Simulation summary

LaPO4 (I41/a) | DFT-r2SCAN | G 43.3 GPa | elastic modulus 118 GPa [experiment: LaPO4 (P21/c): shear modulus 51 GPa (polycrystal), Young's modulus 133 GPa (polycrystal)]
NaAgAu2 (P4/mmm) | DFT-r2SCAN | ρ 12.22 g/cm3 | atomisation energy per atom 2.88 eV per atom | total DOS at the Fermi energy 0.263 per eV per atom
tetragonal BaAg2InSn (I4mm) | DFT-r2SCAN | net magnetization 0.00 Bohr magnetons per atom
La2MgZn2 (P4/mbm) | DFT-r2SCAN | heat of formation -0.26 eV per atom
NbVOBr5 (P1) | r2SCAN+rVV10 | ρ 4.32 g/cm3 | decomposition energy (negative if stable) 71 meV atom⁻¹ | atomisation energy per atom 4.14 eV per atom
tetragonal Zr2AlSi (I4_1md) | DFT-r2SCAN | V/N 18.8 Å^3/atom
LiIrSi (I4mm) | DFT-PBE | net magnetization 0.00 Bohr magnetons per atom
cubic ScGa (Pm-3m) | DFT-r2SCAN | solar absorptance of a flat surface 42 % | negative of the ratio of the real to the imaginary part of the permittivity at 555 nm 0.11 | 555 nm reflectivity 58 % | daylight transmittance at a film thickness of 10 nm 18 % | difference in reflectivity between polarization directions at a wavelength of 555 nm 0 points | ratio of the second-largest to the largest principal plasma energy 1
monoclinic KAuS2 (C2/m) | HSEsol | calculated E_g 1.50 eV
tetragonal LiTl3Bi (I4mm) | r2SCAN+rVV10, for the best-conducting or the mean polarisation | energy of the lowest-lying plasmon mode for the most conducting or the mean polarization 10.72 eV
rhombohedral InSnTe (R-3m) | DFT-HSE06 | calculated direct gap E_g^dir 0.28 eV
rhombohedral CoSCl (R3m) | r2SCAN+rVV10 | net magnetization 0.00 Bohr magnetons per atom
tetragonal UOS (P4/nmm) | DFT-PBE | V/N 16.2 Å^3/atom [experiment: volume 16.48 Å³/atom (diffraction)]
WMoCSi (Pmm2) | DFT-r2SCAN | cell length a 2.925 Å | lattice parameter b 3.064 Å | lattice constant c 5.748 Å | ρ 10.31 g/cm3 | nearest-neighbor distance averaged over all atoms 2.284 Å
orthorhombic BaCd5Zn2 (Immm) | DFT-r2SCAN | hyperbolic bandwidth 0.00 eV | CIE 1976 a,b chroma 2 | color coordinate L* 85 | CIE a* 1 | CIE b* 2 | minimum ħω_p over polarizations 5.17 eV
orthorhombic SrLa2I6 (Fmmm) | r2SCAN+rVV10 (remark: the magnetic order is undecided) | net magnetization 0.00 Bohr magnetons per atom
trigonal Li2HF (P3m1) | DFT-r2SCAN | r2SCAN electronic dielectric constant 2.34
rhombohedral LiSmS2 (R-3m) | DFT-r2SCAN | ρ 4.28 g/cm3 | decomposition energy (negative if stable) -11 meV atom⁻¹
antifluorite Na2S (Fm-3m), +2% biaxial strain in the (001) plane | DFT-PBEsol | bulk modulus B_0 26 GPa [experiment: unstrained Na2S (antifluorite, Fm-3m): bulk modulus 49.4 GPa (isothermal, literature value used as model input)]
BaIr2P2 (I4/mmm) | DFT-r2SCAN | solar absorptance of a flat surface 56 % | negative of the ratio of the real to the imaginary part of the permittivity at 633 nm 0.00 | 633 nm reflectivity 38 % | daylight transmittance at a film thickness of 10 nm 40 % | difference in reflectivity between polarization directions at a wavelength of 633 nm 2 points
orthorhombic PrMoO3 (Pnma), transition: Néel | r2SCAN+U fit to orders, Monte Carlo | Néel point from a spin-model fit to magnetic orders 227 K
layered LiCoO2 (R-3m) | DFT-r2SCAN | V/N 8.0 Å^3/atom [experiment: volume 8.04 Å³/atom (298 K, diffraction)]
CeNi2As2 (P4/nmm) | DFT-r2SCAN | maximum local magnetic moment 0.87 μ_B | saturation magnetization 0.00 T | magnitude of the spin polarization at the Fermi level 0.0 % | ferromagnetic stabilization energy relative to the lowest competing magnetic order -5 meV per magnetic atom
Mn2CrCl6 (C2/m) | r2SCAN+U | decomposition energy (negative if stable) 15 meV atom⁻¹